Compound & Space group & System & Method & Remark & Result & expt. \\
\hline
(101)-oriented ZrWMn surface & Imma & - & r2SCAN meta-GGA & - & work function 3.2 eV & - \\
SrCu$_{2}$Al & P6$_{3}$/mmc & - & r2SCAN meta-GGA & - & field gradient Vzz (Sr) -8.24 ×10²¹ V/m²; field gradient's asymmetry (Sr) 0.00; quadrupole coupling size (Sr) 60.8 MHz; highest NQR line (Sr) 10.1 MHz; field gradient Vzz (Cu) 6.11 ×10²¹ V/m²; field gradient's asymmetry (Cu) 0.00 & - \\
In$_{5}$Se$_{5}$Br & Pmn2$_{1}$ & - & HSE06 hybrid DFT & - & complexity factor of the electrons in HSE06 2.5; electron mass in HSE06, in the lightest direction 0.30 mₑ; electron mass in HSE06, in the heaviest direction 0.72 mₑ; least vertical distance from the electrons' band to the next, near its edge, in HSE06 0.00 eV; assured complexity factor of the electrons in HSE06 2.5; assured density-of-states mass of the electrons in HSE06 0.87 mₑ & - \\
BaP$_{8}$ & P-1 & - & r2SCAN meta-GGA & - & rms displacement at 298 K (Ba, a) 0.102 Å; rms displacement at 298 K (Ba, b) 0.105 Å; rms displacement at 298 K (Ba, c) 0.112 Å; rms displacement at 298 K (P, a) 0.104 Å; rms displacement at 298 K (P, b) 0.096 Å; rms displacement at 298 K (P, c) 0.097 Å & - \\
RbCeMnTe$_{3}$ & Cmcm & - & HSE06 hybrid DFT & - & calculated least direct gap 2.48 eV & - \\
Bi$_{9}$I$_{2}$ & P2$_{1}$/m & - & r²SCAN+rVV10 & - & mean interband ε2 from 800 to 2500 nm 15 & - \\
lanthanum yttrium oxide & Cm & - & r2SCAN meta-GGA & - & energy above competing phases 39 meV/atom; cohesive energy 7.05 eV/atom & - \\
Li6Au5Zn & C2/m & - & r2SCAN meta-GGA & - & plasma frequency 6.78 eV; rms Fermi velocity 10.2 ×10⁵ m/s; resistivity times mean free path 11.7 ×10⁻¹⁶ Ω m²; lowest plasma frequency 6.02 eV; highest plasma frequency 7.24 eV; resistivity times mean free path along best axis 10.8 ×10⁻¹⁶ Ω m² & - \\
Ti$_{8}$CN$_{7}$ & Fm-3m & - & r2SCAN meta-GGA & - & rms displacement along one axis at 0 K (Ti) 0.038 Å; rms displacement along one axis at 0 K (C) 0.048 Å; rms displacement along one axis at 0 K (N) 0.049 Å & - \\
CaCoF4 & I4/mcm & - & HSE06 hybrid DFT & - & calculated band gap 5.3 eV & - \\
ordered chalcopyrite zinc tin phosphide & - & Zn on the Sn site (ZnSn) & r²SCAN with HSE06 band edges & further charges may be stable & transition level above valence band (-1/-2) 0.22 eV; transition level below conduction band (-1/-2) 1.45 eV & - \\
SbAlB2P4 & Pm & - & r2SCAN meta-GGA & - & lowest optical phonon at the zone centre (negative if imaginary) 54.12 cm⁻¹ & - \\
SrLaAg$_{4}$ & Immm & - & r2SCAN meta-GGA & - & field gradient Vzz (Sr) -1.66 ×10²¹ V/m²; field gradient's asymmetry (Sr) 0.84; quadrupole coupling size (Sr) 12.3 MHz; highest NQR line (Sr) 1.92 MHz; field gradient Vzz (La) -4.20 ×10²¹ V/m²; field gradient's asymmetry (La) 0.06 & - \\
SrSn$_{3}$S$_{4}$ & Pm & - & r2SCAN meta-GGA & - & formation energy -0.9 eV/atom & - \\
gamma-gallium(II) selenide & R3m & - & HSE06+D3 & - & volume 24 Å³/atom & GaSe (P63/mmc): volume 24.13 Å³/atom (diffraction) \\
vistepite (Mn$_{4}$SnH$_{2}$Si$_{4}$B$_{2}$O$_{18}$) & - & - & r²SCAN+U & - & electrons per atom (filled shells, Mn 3d) 5.2; band centre from the valence band top (filled shells, Mn 3d) -1.97 eV; electrons per atom (filled shells, Sn 5s) 0.6; band centre from the valence band top (filled shells, Sn 5s) -8.14 eV; electrons per atom (filled shells, Sn 5p) 0.9; band centre from the valence band top (filled shells, Sn 5p) -5.64 eV & - \\